Calculated properties

## amorphous Mg56Si44 oxynitride with 39% N
r2SCAN results
remark: a learned potential made the glass
formation energy: -2.150 eV/atom

## Ca₂GeO₄ (calcium orthogermanate) (P3̄m1, No. 164)
r2SCAN results
volume: 14.6 Å³/atom
experimental value: Ca2GeO4 (Pnma): volume = 14.46 Å³/atom (295 K, diffraction)

## BaV4F12 (I4/mmm)
r2SCAN+U results
field gradient Vzz (Ba): -2.49 ×10²¹ V/m²
field gradient's asymmetry (Ba): 0.00
quadrupole coupling size (Ba): 14.2 MHz
highest NQR line (Ba): 7.11 MHz
field gradient Vzz (V): -4.39 ×10²¹ V/m²
field gradient's asymmetry (V): 0.02

## Pt₂Ag₅Au₅ (Pmmm, No. 47), 1/1 SL
PET-MAD-S 1.6 (machine-learned potential) results
shear modulus (Hill average): 30.06 GPa
Young's modulus (Hill average): 83.16 GPa
Poisson's ratio (Hill average): 0.383
longitudinal speed of sound in a polycrystal: 3.204 km/s
transverse speed of sound in a polycrystal: 1.395 km/s
elastic Debye temperature: 181.9 K

## Ba₃GaSb (C2/m, No. 12)
r2SCAN+rVV10 results
shear modulus: 10.3 GPa
Young's modulus: 26.7 GPa
Poisson ratio: 0.30
density: 4.91 g/cm³
hydrostatic bulk modulus: 21.2 GPa
universal anisotropy index: 0.97

## Mg₅FeO₆ (C2/m, No. 12)
HSE06 results
calculated least direct gap: 3.68 eV

## Mn2Co3Si (P-3m1)
r2SCAN results
density: 7.863 g/cm³
mean distance to the nearest neighbour: 2.420 Å
lattice constant a: 3.966 Å
lattice constant c: 4.880 Å
mean distance from the Si site to its 8 nearest neighbours: 2.430 Å

## SrMgZnAl (F4̄3m, No. 216), under an applied pressure of 1.5 GPa
PBEsol results
lowest optical phonon at the zone centre (negative if imaginary): 111.2 cm⁻¹